HfCu9In2 in R-3m by r²SCAN -> average volume per atom 13.9 Å^3/atom
Ba2Fe2P2N in C2/m by r²SCAN -> average volume per atom 20.6 Å^3/atom
MgLaYAl in P-43m by optB88-vdW -> average volume per atom 27.0 Å^3/atom
Lu2Rh5B4 in Fmmm by GGA-PBEsol -> average volume per atom 13.0 Å^3/atom
MnAu2Ga in Fm-3m by GGA-PBEsol -> average volume per atom 15.8 Å^3/atom
KZnSb in P63/mmc by GGA-PBEsol -> average volume per atom 30.1 Å^3/atom [expt.: volume 31.24 Å³/atom (diffraction)]
MgZn5S4Se2 in P3m1, +1% equibiaxial strain in (0001) by PBEsol+D3(BJ) -> average volume per atom 20.4 Å^3/atom
Ca2CoNiO2 in I-42m by GGA-PBEsol -> average volume per atom 14.1 Å^3/atom
Rb10Au4O3 in I4/mmm by r²SCAN -> average volume per atom 34.8 Å^3/atom
LiCu5Ta2Te8 in P-4m2 by r2SCANh -> average volume per atom 28.0 Å^3/atom
Mg2ZnO3 in Fddd by r2SCAN+rVV10 -> average volume per atom 9.4 Å^3/atom
MnFe4Co in P3m1 by r²SCAN -> average volume per atom 10.0 Å^3/atom
Rb2LiGeBr5 in Cmc21 by r2SCAN+rVV10 -> average volume per atom 31.5 Å^3/atom
Ge3Sn6C in R3m, under an applied pressure of 6 GPa by GAM -> average volume per atom 27.0 Å^3/atom
Cu14Hg6In14BPS34 in P1 by r2SCANh -> average volume per atom 21.6 Å^3/atom
CrB-type niobium monoboride in Cmcm, +2% equibiaxial strain in (010) by PET-MAD-S 1.6 (machine-learned potential) -> average volume per atom 11.8 Å^3/atom [expt.: unstrained NbB (Cmcm): volume 11.39 Å³/atom (diffraction)]
Co5Ga4 in I4/mmm by r²SCAN -> average volume per atom 11.7 Å^3/atom
Hg3BiI3 in Pm, -3% [010] uniaxial strain by WC -> average volume per atom 38.7 Å^3/atom
Zn2Al in I4/mmm by r²SCAN -> average volume per atom 14.9 Å^3/atom
WCo2Cu in I4/mmm, under an applied pressure of 5 GPa by GGA-PBEsol -> average volume per atom 11.4 Å^3/atom
HfPd9Zn2 in P4/mmm by r²SCAN -> average volume per atom 15.0 Å^3/atom
Pd3Se4 in C2/m by GGA-PBEsol -> average volume per atom 18.9 Å^3/atom
Mg5Hg2Se7 in R3m by HSE -> average volume per atom 27.2 Å^3/atom
AuIn in I41/amd by r2SCAN+D3(BJ)-ATM -> average volume per atom 20.1 Å^3/atom